{"formula": "orthorhombic Y2PdZn5", "sg": "Cmcm", "xc": "r²SCAN", "energy above hull [meV/atom]": 40, "cohesive energy [eV/atom]": 2.95, "states at Fermi level [per eV per atom]": 0.43, "unenhanced Sommerfeld coefficient [mJ/(mol K²)]": 8.16, "density [g/cm³]": 6.86}
{"formula": "hexagonal RuAl5", "sg": "P-62m", "xc": "r²SCAN", "energy above hull [meV/atom]": 69, "cohesive energy [eV/atom]": 4.38, "states at Fermi level [per eV per atom]": 0.39, "unenhanced Sommerfeld coefficient [mJ/(mol K²)]": 5.52, "density [g/cm³]": 4.47}
{"formula": "TaWFe4", "sg": "F-43m", "xc": "r²SCAN", "energy above hull [meV/atom]": 69, "cohesive energy [eV/atom]": 5.75, "states at Fermi level [per eV per atom]": 0.50, "unenhanced Sommerfeld coefficient [mJ/(mol K²)]": 7.02, "density [g/cm³]": 12.38, "formation energy with spin-orbit coupling [eV/atom]": 0.019}
{"formula": "triclinic Mn2CrSe4", "sg": "P-1", "xc": "r²SCAN", "energy above hull [meV/atom]": 58, "cohesive energy [eV/atom]": 3.67, "states at Fermi level [per eV per atom]": 0.16, "unenhanced Sommerfeld coefficient [mJ/(mol K²)]": 2.59, "density [g/cm³]": 5.61}
{"formula": "Pt2PdGa", "sg": "P4/mmm", "xc": "r²SCAN", "energy above hull [meV/atom]": 33, "cohesive energy [eV/atom]": 5.03, "states at Fermi level [per eV per atom]": 0.86, "unenhanced Sommerfeld coefficient [mJ/(mol K²)]": 8.08, "density [g/cm³]": 15.86, "formation energy with spin-orbit coupling [eV/atom]": -0.441}
{"formula": "tetragonal La4Sn2As", "sg": "I-42d", "xc": "r²SCAN", "energy above hull [meV/atom]": 44, "cohesive energy [eV/atom]": 4.70, "states at Fermi level [per eV per atom]": 0.76, "unenhanced Sommerfeld coefficient [mJ/(mol K²)]": 12.60, "density [g/cm³]": 6.40, "formation energy with spin-orbit coupling [eV/atom]": -1.112}
{"formula": "tetragonal Sc5Mg2", "sg": "I4/mmm", "xc": "r²SCAN", "energy above hull [meV/atom]": 29, "cohesive energy [eV/atom]": 3.36, "states at Fermi level [per eV per atom]": 0.45, "unenhanced Sommerfeld coefficient [mJ/(mol K²)]": 7.35, "density [g/cm³]": 2.66}
{"formula": "CaLa2Cu", "sg": "Cmcm", "xc": "r²SCAN", "energy above hull [meV/atom]": 63, "cohesive energy [eV/atom]": 3.48, "states at Fermi level [per eV per atom]": 0.91, "unenhanced Sommerfeld coefficient [mJ/(mol K²)]": 8.60, "density [g/cm³]": 5.06}
{"formula": "monoclinic La6Pt5", "sg": "C2/m", "xc": "r²SCAN", "energy above hull [meV/atom]": 18, "cohesive energy [eV/atom]": 5.89, "states at Fermi level [per eV per atom]": 0.76, "unenhanced Sommerfeld coefficient [mJ/(mol K²)]": 19.7, "density [g/cm³]": 9.25, "formation energy with spin-orbit coupling [eV/atom]": -1.116}
{"formula": "tetragonal Hg2TcO4", "sg": "I-42m", "xc": "r2SCAN+rVV10", "energy above hull [meV/atom]": 72, "cohesive energy [eV/atom]": 3.79, "states at Fermi level [per eV per atom]": 0.11, "unenhanced Sommerfeld coefficient [mJ/(mol K²)]": 1.89, "density [g/cm³]": 8.16, "formation energy with spin-orbit coupling [eV/atom]": -0.991}
{"formula": "CeRu4Sb12", "sg": "Im-3", "xc": "r²SCAN", "energy above hull [meV/atom]": 0.0, "cohesive energy [eV/atom]": 3.91, "states at Fermi level [per eV per atom]": 0.31, "unenhanced Sommerfeld coefficient [mJ/(mol K²)]": 12.4, "density [g/cm³]": 8.21, "formation energy with spin-orbit coupling [eV/atom]": -0.391, "measured": "Sommerfeld coefficient = 80.1 mJ/(mol K²) (roughly)"}
{"formula": "cubic Ti3Cu2O", "sg": "P4132", "xc": "r²SCAN", "energy above hull [meV/atom]": 38, "cohesive energy [eV/atom]": 5.14, "states at Fermi level [per eV per atom]": 0.67, "unenhanced Sommerfeld coefficient [mJ/(mol K²)]": 9.48, "density [g/cm³]": 6.32}
{"formula": "orthorhombic MgPd14Cu", "sg": "Amm2", "xc": "r²SCAN", "energy above hull [meV/atom]": 27, "cohesive energy [eV/atom]": 4.06, "states at Fermi level [per eV per atom]": 1.04, "unenhanced Sommerfeld coefficient [mJ/(mol K²)]": 39.4, "density [g/cm³]": 11.05}
{"formula": "monoclinic ordered HfTe1.5S0.5", "sg": "C2/m", "xc": "r2SCAN+rVV10", "energy above hull [meV/atom]": 24, "cohesive energy [eV/atom]": 5.16, "states at Fermi level [per eV per atom]": 0.08, "unenhanced Sommerfeld coefficient [mJ/(mol K²)]": 0.57, "density [g/cm³]": 7.03, "formation energy with spin-orbit coupling [eV/atom]": -1.159}
{"formula": "MgTi2FeIr2Ga2", "sg": "P-4m2", "xc": "r²SCAN", "energy above hull [meV/atom]": 62, "cohesive energy [eV/atom]": 5.05, "states at Fermi level [per eV per atom]": 0.46, "unenhanced Sommerfeld coefficient [mJ/(mol K²)]": 8.64, "density [g/cm³]": 10.08, "formation energy with spin-orbit coupling [eV/atom]": -0.587}
{"formula": "tetragonal PaCo2Ni", "sg": "P4/mmm", "xc": "r²SCAN", "energy above hull [meV/atom]": 39, "cohesive energy [eV/atom]": 5.33, "states at Fermi level [per eV per atom]": 0.62, "unenhanced Sommerfeld coefficient [mJ/(mol K²)]": 5.80, "density [g/cm³]": 12.43, "formation energy with spin-orbit coupling [eV/atom]": -0.253}